First-principles data

ruthenium tetraphosphide (No. 20) by HSE06 => computed E<sub>g</sub> 1.53 eV [lab value: RuP4 (r, CdP4 type, P21/c): band gap 0.38 eV (powder, 300 to 500 K, thermal gap, twice the resistivity activation energy, resistivity vs temperature)]
Li<sub>4</sub>HgP<sub>2</sub> (No. 71) by HSE06 => computed E<sub>g</sub> 1.29 eV
Cs<sub>2</sub>Cu<sub>2</sub>SnSe<sub>4</sub> (No. 8) by HSE06 => computed E<sub>g</sub> 0.00 eV
NaCl-type sodium iodide by GW (G0W0 from LDA) => computed E<sub>g</sub> 5.64 eV [lab value: band gap 5.9 eV]
fluorite-type lanthanum dihydride, +2% isotropic strain within the (001) plane by PBEsol => computed E<sub>g</sub> 0.00 eV [lab value: unstrained LaH2 (Fm-3m): band gap 0 eV (metallic, no gap)]
ordered Ba<sub>0.5</sub>Sr<sub>0.5</sub>I<sub>2</sub> (No. 29) by HSEsol => computed E<sub>g</sub> 4.82 eV
monoclinic zirconia (No. 14) by LDA => computed E<sub>g</sub> 3.45 eV [lab value: band gap 5.5 eV]
Tl<sub>4</sub>MoO<sub>5</sub> (No. 173) by r2SCAN => computed E<sub>g</sub> 2.87 eV
MnNi<sub>2</sub>Be (No. 123) by r2SCAN+rVV10 => computed E<sub>g</sub> 0.00 eV
Ag<sub>2</sub>ZnO<sub>2</sub> (No. 15) by HSE06 => computed E<sub>g</sub> 1.38 eV
MoIrPd (No. 164) by r2SCAN => computed E<sub>g</sub> 0.00 eV
matlockite lead chlorofluoride by r2SCAN => computed E<sub>g</sub> 3.91 eV [lab value: band gap 5.2 eV (single crystal, reflection spectroscopy)]
rock-salt AgCl (Fm-3m) by HSE06 => computed E<sub>g</sub> 2.43 eV [lab value: band gap 3.25 eV (indirect)]
GaAl<sub>2</sub>PSb<sub>2</sub> (No. 156), lattice fixed to that of GaAl<sub>2</sub>PAs<sub>2</sub> by PBE => computed E<sub>g</sub> 0.00 eV
BiSbF6 (Pm) by r2SCAN+rVV10 => computed E<sub>g</sub> 5.04 eV
NaTcO4 (I-42m) by r2SCAN => computed E<sub>g</sub> 3.19 eV